First-principles data

crystal; space group; system; expt.; functional; result
rock-salt CaTe; Fm-3m; +2% biaxial strain in the (001) plane; unstrained CaTe (Fm-3m): optical gap = 4.1 eV; DFT (PBE); computed E_gap 1.52 eV
indium aluminum nitride (In₂AlN₃); No. 164; -; -; hybrid DFT (HSE06); computed smallest direct gap 2.375 eV